Calculated properties

formula  symmetry  system  functional  remark  calculated E_gap [eV]  experimental value
O8 Os2 Rb1 Sr1  C2/m  -  hybrid DFT (HSE06)  -  0.00  -
iron(II) aluminate (FeAl2O4)  P1  -  hybrid DFT (HSE06)  -  3.03  -
strontium monogermanide (SrGe)  P21/m  -  hybrid DFT (HSE06)  -  0.00  -
GaxSc1−xTaO4 (x = 0.5)  P2/c  random alloy  hybrid DFT (HSE06)  -  5.31  -
HfOS  Pnma  -  hybrid DFT (HSE06)  -  3.17  -
Br1 Cs1 F1 I1  I4/mmm  -  PBEsol+D3(BJ)  -  1.56  -
(NH4)2S2O5  Pnma  -  hybrid DFT (HSE06)  -  4.99  -
C18H14N2O4Zn  C2/c  -  hybrid DFT (HSE06)  -  4.70  -
tetragonal barium plumbate  -  biaxially strained by +2% in the (100) plane  hybrid DFT (HSE06)  -  0.44  -
Cs1 Ga9 K2  I-4m2  -  hybrid DFT (HSE06)  -  0.39  -
Dy2 Na3 Se6 Sm1  C2/m  -  r2SCAN+rVV10  4f levels left out  2.14  -
Gd2UO6  P-3m1  -  hybrid DFT (HSE06)  -  3.22  -
ZnTe  P6422  -  hybrid DFT (HSE06)  -  1.43  ZnTe (zincblende, F-43m): band gap = 2.28 eV (300 K)
Ag1 Ti2  I4/mmm  under uniaxial strain of -0.75% in the [100] direction  DFT (LDA)  -  0.00  -
brannerite-type zinc metavanadate  C2/m  -  DFT (r2SCAN)  -  2.46  band gap = 2.09 eV (powder, diffuse reflectance)
C4 Si2 V1 W1  P3m1  keeping the NbWSi2C4 lattice  SG4  -  0.00  -
ordered CdSe0.5Te0.5  P3m1  shear strain of +3% between the [0001] and [11-20] directions  hybrid DFT (HSE06)  -  1.03  -
Be1 S2 Zn1  I-42d  -  hybrid DFT (HSE06)  -  4.15  -
Pd2 Pt1  P-3m1  biaxially strained by +3% in the (0001) plane  M11-L  -  0.00  -
Hf2ZrCuN  P4/mmm  on the lattice of Hf2ZrAgN  DFT (PBEsol)  -  0.00  -
ScTaO4  C2/c  -  GW (G0W0 from HSE06)  -  6.05  -
C6H10N2O4  Ibam  -  r2SCAN+rVV10  -  1.61  -
Cs3 I1 S4 Si1 Sr1  P21  -  hybrid DFT (HSE06)  -  3.82  -
Cd3Zn2S5  R3m  -  HSE12  -  2.63  -